Compound, Space group, Method, Result, observed
AgCuS, Cmcm, HSE06, theoretical direct band gap 1.04 eV, "AgCuS (room-temperature orthorhombic (beta), Cmc21): band gap 0.9 eV (optical diffuse reflectance)"
AgCs2P, Cmcm, r²SCAN, theoretical direct band gap 1.24 eV, -
Tl5K6Rb4Cl15, P4/mmm, HSE06, theoretical direct band gap 4.95 eV; theoretical energy gap including spin-orbit interaction 4.14 eV, -
Sr2SbBr, R-3m, HSE06, theoretical direct band gap 1.61 eV, -
Y2CCl3, C2/m, HSE06, theoretical direct band gap 0.74 eV, -
I2O5, P-1, r2SCAN+D3, theoretical direct band gap 3.41 eV, -
Fe5Na3O9, P1, r2SCAN+U, theoretical direct band gap 2.49 eV, -
rhombohedral YOCl, -, HSE06, theoretical direct band gap 6.29 eV, -
Mg3(SO4)2(OH)2, C2/m, HSE06, theoretical direct band gap 7.84 eV; mass density 2.74 g cm⁻³; energy above the lowest-energy combination of other phases 12 meV/atom, -
MgSrK3SbO6, C2, HSE06, theoretical direct band gap 4.54 eV, -
LiB3, P42/mmc, HSE06, theoretical direct band gap 2.76 eV, -
BiAg2YSe4, Imma, HSE06, theoretical direct band gap 1.76 eV, -
PdK2Br4, P4/mmm, r2SCAN+rVV10, theoretical direct band gap 1.37 eV, "optical gap 1.82 eV (single crystal, 8 K, optical absorption)"
VNiLiO4, Imma, r2SCAN+U, theoretical direct band gap 3.04 eV, -
HgCa2AsP, Cmc2_1, HSE06, theoretical direct band gap 1.11 eV; mass density 5.21 g cm⁻³; energy above the lowest-energy combination of other phases 9 meV/atom, -
LiCdInS2, P3m1, HSE06, theoretical direct band gap 1.67 eV; mass density 4.09 g cm⁻³; energy above the lowest-energy combination of other phases 135 meV/atom, -
FeSi-type OsSi, P2_13, HSE06, theoretical direct band gap 1.19 eV, band gap 0.34 eV (cubic)
Nb3Br7, I4/mmm, HSE06, theoretical direct band gap 0.54 eV, -
Sr3CaF8, Pm-3m, HSE06, theoretical direct band gap 8.97 eV, -
CdBaO2, Pnma, HSE06, theoretical direct band gap 2.37 eV, -
Al11Lu5Cs16O32, P1, HSE06, theoretical direct band gap 4.77 eV; mass density 4.77 g cm⁻³; energy above the lowest-energy combination of other phases 48 meV/atom, -
InHg2F5, C2/m, HSE06, theoretical direct band gap 4.13 eV; mass density 6.94 g cm⁻³; energy above the lowest-energy combination of other phases 13 meV/atom, -
tetragonal ZnF2, -, HSE06, theoretical direct band gap 6.18 eV, band gap 7.0 eV
Li2MnTeSe, I212121, HSE06, theoretical direct band gap 3.22 eV; mass density 3.74 g cm⁻³, -